First-principles data

[WC] Li [Im-3m], -3% biaxial strain in the (001) plane: ρλ perpendicular to the c-axis = 9.375 10⁻¹⁶ Ω m², ρ0λ along c = 9.399 10⁻¹⁶ Ω m², energy difference ΔE with respect to the unstrained lattice = 0.053 meV atom⁻¹, mean in-plane stress σ∥ (positive = tensile) = 0.070 GPa
[GGA-PBEsol] Ti₂RuHfN₄ [P4mm, No. 99] (remark: without LO-TO splitting): ω_max(Γ) = 635 cm⁻¹
[r²SCAN] MnNiRuSb [F-43m]: maximum on-site magnetic moment = 3.86 μB, volume magnetization μ0M = 1.04 T, Fermi-level spin polarization magnitude = 50 %, energy of the lowest non-ferromagnetic order relative to the ferromagnetic state = 6 meV per magnetic atom
[diffusion Monte Carlo on cohesion (with LDA's fixed nodes, against r²SCAN)] Be₂CaAsP [P2/m, No. 10]: diffusion Monte Carlo correction to the cohesive energy = -0.30 eV/atom
[r²SCAN+U] Cr₂Ag₃F₁₂ [P3̄1m, No. 162]: volume per atom = 21 Å3/atom
[VASP (PBE)] 20-micron zincblende BP film with a doping level of 4 x 10^15 cm^-3: breakdown voltage VB = 288 V, critical breakdown field = 0.666 MV/cm, field at which an electron creates 10⁴ electron–hole pairs per centimetre travelled = 0.759 MV/cm
[PET-OMat-S (machine-learned potential)] InGaN2 [R-3m], -3% biaxial strain in the (0001) plane: energy difference ΔE with respect to the unstrained lattice = 27.96 meV atom⁻¹, mean in-plane stress σ∥ (positive = tensile) = -14.11 GPa
[DFT-LDA] hcp Ag [P63/mmc], at 4.5 GPa: DOS within ~0.2 eV of EF = 0.266 states/eV per atom, average Fermi velocity = 13.72 10⁵ m/s, ħω_p (directional average) = 9.435 eV, Drude ħω_p (ab-plane component) = 9.428 eV, Drude plasma frequency for light polarized along c = 9.450 eV, ρ0λ averaged over transport directions = 7.836 10⁻¹⁶ Ω m² [observed: Ag (Fm-3m) at ambient pressure: plasma energy 9.17 eV (Drude fit to measured dielectric function), plasma energy 8.9 eV (Drude fit to optical data); Ag (phase not stated) at ambient pressure: plasma energy 9.01 eV (Drude fit to measurements, epsilon infinity taken as 1)]
[r²SCAN+rVV10] AlBaSiH [P3m1, No. 156]: computed Eg (direct) = 1.38 eV
[r²SCAN, with polar phonons by Feynman's polaron] TlNaO₂ [R3̄m, No. 166]: phonon-renormalised electron mass (Fröhlich polaron) = 0.319 m_0
[SevenNet-0 (machine-learned potential)] TaVCP [P6̄m2, No. 187]: minimum optical phonon frequency ω_min at the Γ point (imaginary modes negative) = -94.47 cm⁻¹
[r²SCAN] HfLuN₂ [R3̄m, No. 166]: optical transmission window width above the lowest-energy plasmon = 0.44 eV, hyperbolic window width ΔE = 0.00 eV, chroma C* = 93, CIELAB lightness = 88, a* (+ red, − green) = -8, b* component in CIE L*a*b* color space = 93
[r²SCAN+rVV10] Sn₂As [P3̄m1, No. 164]: theoretical density = 6.80 g/cc, E_hull (compound itself excluded from the hull) = 75 meV atom⁻¹, atomization energy per atom = 3.32 eV/atom, DOS(EF) = 0.46 per eV per atom
[PBE+D3(BJ)] ordered GeS₁.₇₅Se₀.₂₅ [P3m1, No. 156], +2% equibiaxial strain in (0001): unit-cell edge length a = 3.502 Å, lattice constant c = 22.72 Å, theoretical density = 4.086 g/cc, mean nearest-neighbour (NN) spacing = 2.452 Å, shortest center-to-vertex distance in the S coordination polyhedron = 2.443 Å, maximum first-shell bond length around sulfur = 2.448 Å
[r²SCAN+rVV10] Hf₂KS₄ [P2/m, No. 10]: spin polarization P of the electric current (P < 0 for minority spin) = 0.0 %, rms electron velocity at the Fermi level = 5.28 10⁵ m/s, minimum directional plasma frequency = 0.62 eV, resistivity scaling figure of merit ρ0 × λ = 28.7 10⁻¹⁶ Ω m², minimum ρλ over the transport axes = 18.5 10⁻¹⁶ Ω m², resistivity scaling figure of merit ρ0 × λ (worst axis) = 600.8 10⁻¹⁶ Ω m²
[r²SCAN+rVV10] W₂O₃SBr₄ [Cm, No. 8]: computed bandgap = 1.1 eV
[r²SCAN+rVV10] BiAgLu₂Te₂ [P3̄m1, No. 164]: theoretical density = 8.99 g/cc, E_hull (compound itself excluded from the hull) = 138 meV atom⁻¹, atomization energy per atom = 4.25 eV/atom
[r²SCAN] HfGeTe3Se [P21/m]: volume per atom = 31 Å3/atom
[HSE] Ti₅Rb₂O₈N₂ [Cm, No. 8]: computed bandgap = 3.3 eV
[PBE0@PBE] α-germanium monotelluride [R3m, No. 160]: computed bandgap = 1.3 eV [observed: optical gap 0.5 eV]
[MACE-MPA-0+D3(BJ) (machine-learned potential)] Ti2N2ClBr [Pmm2], sheet, 3 layers: cleavage energy Ecl = 0.3 J m⁻²
[LDA+U] PZT 50/50 [P4/mbm, No. 127] (remark: doubtful): electron effective mass m* = 0.77 m_0
[r²SCAN] MnKCs₂O₄ [P2₁/m, No. 11]: volume per atom = 21 Å3/atom
[r²SCAN] CuLaS₂ [P2₁/c, No. 14]: total magnetic moment per atom = 0.0 Bohr magnetons per atom